{"compound": "CuZnO2", "space_group": "P3m1, #156", "system": "-2% uniaxial strain along [1-100]", "method": "GGA-PBEsol", "V/N [Å3/atom]": 11.4}
{"compound": "CsH2PO2", "space_group": "Pnma, #62", "method": "r²SCAN", "V/N [Å3/atom]": 18.5, "experiment": "volume 18.31 Å³/atom (298 K, diffraction)"}
{"compound": "Pd5PbP", "space_group": "P4/mmm", "method": "r²SCAN", "V/N [Å3/atom]": 16.2}
{"compound": "Y2Rh2In", "space_group": "C2/c, #15", "method": "r²SCAN", "V/N [Å3/atom]": 21.4}
{"compound": "BiScF6", "space_group": "R-3, #148", "method": "r²SCAN", "V/N [Å3/atom]": 17.6}
{"compound": "KTlMnCl4", "space_group": "P2_1/m, #11", "method": "r2SCAN+U+rVV10", "V/N [Å3/atom]": 29.0}
{"compound": "rhombohedral graphite (C)", "space_group": "R-3m", "system": "-2% uniaxial strain along [11-20]", "method": "LDA", "V/N [Å3/atom]": 8.4, "experiment": "unstrained C (R-3m): volume 8.74 Å³/atom (diffraction)"}
{"compound": "Sr3CaPt", "space_group": "C2/c, #15", "method": "r2SCAN+rVV10", "V/N [Å3/atom]": 42.6}